crystal; space group; theory; remark; result; experiment
HfMoGaC; No. 164; PET-OMAD-S (machine-learned potential); without LO-TO splitting; highest zone-center phonon frequency 639 cm⁻¹; -
TiW2Mn; No. 129; PBEsol; doubtful: two programs disagree under PBEsol; "extinction coefficient at 589 nm 3.785; extinction coefficient at 193 nm 3.100"; -
cubic Laves phase NbCo2; -; r2SCAN; -; "electrons per atom (filled shells, Nb 4d) 4.4; band centre from the Fermi level (filled shells, Nb 4d) -2.31 eV; electrons per atom (filled shells, Co 3d) 7.7; band centre from the Fermi level (filled shells, Co 3d) -2.66 eV"; -
Ti2Co2Cu2PbAl; P-4m2; SevenNet-l3i5 (machine-learned potential); -; "shear modulus (Hill average) 32.70 GPa; Young's modulus (Hill average) 90.67 GPa; elastic constant C11 188.7 GPa; elastic constant C12 74.82 GPa; elastic constant C13 128.0 GPa; elastic constant C33 167.4 GPa"; -
BiOF; No. 109; r2SCAN; -; formation energy -1.72 eV per atom; -
Ta6Cr5Al; No. 71; r2SCAN; -; "elastic constant (C44) 62.4 GPa; elastic constant (C55) 99.1 GPa; elastic constant (C66) 62.2 GPa"; -
Tm3Pt; No. 62; r2SCAN; -; states at the Fermi level 0.94 per eV per atom; -
double perovskite NaGdMgWO6; -; r²SCAN and HSE06; -; elastic constant (C46) -0.2 GPa; -
Pb4Ga4GeS12; P-421c; BLYP; -; volume 27.7 Å³ per atom; volume 23.43 Å³/atom (293 K, diffraction)
KAg3S2; No. 227; r2SCAN; has imaginary modes; "electronic permittivity 5.39; ionic permittivity 3.67; refractive index 2.32; birefringence 0.000; reflectance below the gap 0.158; electronic polarisability 20.0 Å³ per formula unit"; -
amorphous Sb19S81; -; r²SCAN+rVV10; "a learned potential made the glass; this method failed its lab check; its conductivities tend to be low"; Allen-Feldman thermal conductivity (600 K) 0.161 W/(m K); -
C12H12IN3O; No. 2; r²SCAN+rVV10; -; "electron density of states mass 5.2 m_e; effective density of conduction states at 300 K 3e+20 per cm³; distance to the next conduction band 0.02 eV; hole mass 3.9 m_e; hole density of states mass 4.6 m_e; effective density of valence states at 300 K 2.5e+20 per cm³"; -